First-principles data

At the DFT (r2SCAN) level, SrCuMg30O32 (P4/mmm) shows a shear modulus of elasticity of 120 GPa, an elastic modulus of 288 GPa, a Poisson coefficient of 0.20, a ρ_calc of 3.77 g/cm^3, a hydrostatic bulk modulus of 162 GPa and a universal anisotropy index (5G_V/GR + KV/KR − 6) of 0.24.
At the DFT (r2SCAN) level, CoAl(BO3)2 (P2/c) shows a magnetic moment per atom of 0.00 Bohr magnetons per atom.
At the DFT (r2SCAN) level, SrHClF2 (P2_1/m) shows a distance to the convex hull of 0.0 meV atom⁻¹, a cohesive energy of 4.27 eV per atom and a ρ_calc of 3.60 g/cm^3.
According to DFT (r2SCAN), PrNi5 (P6/mmm) has an avg. Bader vol. (Pr) of 18.1 Å^3 and an avg. Bader vol. (Ni) of 13.0 Å^3.
At the DFT (r2SCAN) level, Sr2CuUO6 (C2/m) shows a nearest-neighbour bond length d(Cu–O) of 1.97 Å, a nearest-neighbour bond length d(U–O) of 2.00 Å and a nearest-neighbour bond length d(Sr–O) of 2.47 Å.
According to r2SCAN+rVV10, C20H12B2Br2 (P21/c) has a volume per atom of 10.7 A^3/atom. As measured, it has a volume of 11.03 Å³/atom (123 K, diffraction).
At the hybrid DFT (HSE06) level, La2NiO2 (I4/mmm) (keeping the La2NiN2 lattice) shows a density of electronic states g(E) within roughly 0.2 eV on either side of the Fermi level of 0.345 states/eV per atom.
According to r2SCAN shifted to the HSE06 gap, La2YCuS5 (Pnma) has a calculated offset of the absorption onset above the band gap of 0.71 eV, a direct-transition absorption onset at α = 10 × 10⁴ cm⁻¹ of 3.17 eV, an α_direct at λ = 589 nm of 0.54 per μm and an ideal PCE at 0.5 μm absorber thickness (direct transitions only) of 15.7 %.
At the HISS level, Y2PtZn (P4/mmm) shows an incompressibility of 87 GPa.
At the r2SCAN+rVV10 level, K2TcBr4Cl2 (C2/m) shows a CBM effective mass of 3.00 m_0.
According to DFT (r2SCAN), 23.6In2O3-40.5SiO2-24.3SnO2-11.5Ga2O3 glass (mol%) (remark: a learned potential made the glass) has an εs of 10.463.
According to DFT (r2SCAN), LaAuGe3 (I4mm) has an imaginary part of the interband dielectric function at 0.5 eV of 38, an imaginary part of the interband dielectric function at 0.75 eV of 44, an imaginary part of the interband dielectric function at 1 eV of 35, an imaginary part of the interband dielectric function at 1.25 eV of 30, an imaginary part of the interband dielectric function at 1.5 eV of 36 and an imaginary part of the interband dielectric function at 2 eV of 33.
According to AM05, Zr2Ti5C3N4 (R3m) ((0001)-plane biaxial strain: -1.2%) has a density of electronic states g(E) within roughly 0.4 eV on either side of the Fermi level of 0.311 states/eV per atom.
At the hybrid DFT (HSE06) level, Se on As's site in BaMg5As4 (P-3m1) (site 2d at 1/3 2/3 0.85) shows a transition level ε(+/0) measured from the VBM of 1.37 eV and a transition level ε(+/0) measured down from the CBM of 0.02 eV.
According to r2SCAN+SOC, p-type carriers in monoclinic sodium dodecahydro-closo-dodecaborate (remark: The holes are so heavy that they may hop rather than move in bands, which the calculation assumes) has a S at carrier concentration 1e+18 cm⁻³ and T = 300 K of 800 uV/K, a S at carrier concentration 1e+19 cm⁻³ and T = 300 K of 601 uV/K, a S at carrier concentration 1e+20 cm⁻³ and T = 300 K of 403 uV/K and a S at carrier concentration 1e+21 cm⁻³ and T = 300 K of 205 uV/K.
At the DFT (r2SCAN) level, niobium monosulfide (NbS) (Pnma) shows a real part of the relative permittivity at 633 nm of 4.4 and an imaginary relative permittivity (2nk) at 633 nm of 22.